First-principles data

[MS2] monticellite (calcium magnesium orthosilicate): formation enthalpy = -3.04 eV atom⁻¹; vs expt.: formation enthalpy = -540.6 kcal/mol, or -3.349 eV/atom (monticellite, 298 K)
[PET-OMAD-S (machine-learned potential)] AuAgCa2As2 (Amm2, no. 38): formation enthalpy = -0.81 eV atom⁻¹
[r2SCAN+U] monoclinic CuO (C2/c): formation enthalpy = -0.80 eV atom⁻¹; vs expt.: formation enthalpy = -157.3 kJ/mol (tenorite, 298 K)
[rev-vdW-DF2] orthorhombic arsenic(V) oxide: formation enthalpy = -1.16 eV atom⁻¹; vs expt.: formation enthalpy = -221.1 kcal/mol (298 K)
[r2SCAN+rVV10] PuSrNa2Br8 (P2/m, no. 10): formation enthalpy = -1.81 eV atom⁻¹
[PET-MAD-S 1.6 (machine-learned potential)] AuPtRhLu (Pmmm, no. 47): formation enthalpy = -0.87 eV atom⁻¹
[DFT-r2SCAN] GaZn2Zr2 (P4/mbm, no. 127): formation enthalpy = -0.41 eV atom⁻¹
[DFT-HSE06] LiGeSbTe3 (P21/m, no. 11): formation enthalpy = -0.34 eV atom⁻¹
[PET-OMat-S (machine-learned potential)] Ir2VTa (I-4m2, no. 119): formation enthalpy = -0.48 eV atom⁻¹
[DFT-r2SCAN] In2AuAgPd2Zr2 (P-4m2, no. 115): formation enthalpy = -0.56 eV atom⁻¹
[DFT-r2SCAN] Cu2Pd8Nb (C2/m, no. 12): formation enthalpy = -0.24 eV atom⁻¹
[DFT-PBEsol] Ga4PN2Sb (R3m, no. 160): formation enthalpy = -0.14 eV atom⁻¹
[DFT-r2SCAN] Pt4Pd4Hf (I4/mmm, no. 139): formation enthalpy = -0.52 eV atom⁻¹
[DFT (LDA)] cesium lead trifluoride (CsPbF3) (R3c, no. 161) (remark: doubtful: it includes the strain energy of another functional's geometry): formation enthalpy = -2.64 eV atom⁻¹
[mBEEF] sodium bismuth sulfide (NaBiS2) (R3m, no. 160), ordered R3m structure with 55% unlike-atom pairs (remark: doubtful: it includes the strain energy of another functional's geometry): formation enthalpy = -0.75 eV atom⁻¹
[r2SCAN+rVV10] Bi2NaRb4Cs (P-6m2, no. 187): formation enthalpy = -0.45 eV atom⁻¹
[PET-OMATPES (a learned potential that was trained on r2SCAN), at its own relaxed structure and not DFT's] L10 iron platinum: formation enthalpy = -0.35 eV atom⁻¹; vs expt.: formation enthalpy = -45.9 kJ/mol, or -0.238 eV per atom
[GAM] HfCuYS4 (Imma, no. 74) (remark: doubtful: it includes the strain energy of another functional's geometry): formation enthalpy = -1.11 eV atom⁻¹
[r2SCAN+rVV10] Bi2PtO6 (P212121), no spin: formation enthalpy = -1.01 eV atom⁻¹
[DFT-PBEsol] beta′-Cu4Ti: formation enthalpy = -0.09 eV atom⁻¹; vs expt.: Cu4Ti (Pnma): formation enthalpy = -27.65 kJ/mol (calorimetry)
[DFT-PBEsol] AlLaAs2O6 (R-3, no. 148): formation enthalpy = -2.23 eV atom⁻¹
[r2SCAN+rVV10] ScTaC (Pmmn): formation enthalpy = -0.65 eV atom⁻¹
[DFT-PBEsol] CoBa3 (Cmmm, no. 65): formation enthalpy = 0.29 eV atom⁻¹
[PET-OMAD-S (machine-learned potential)] Pb2Ir (Fm-3m, no. 225): formation enthalpy = 0.19 eV atom⁻¹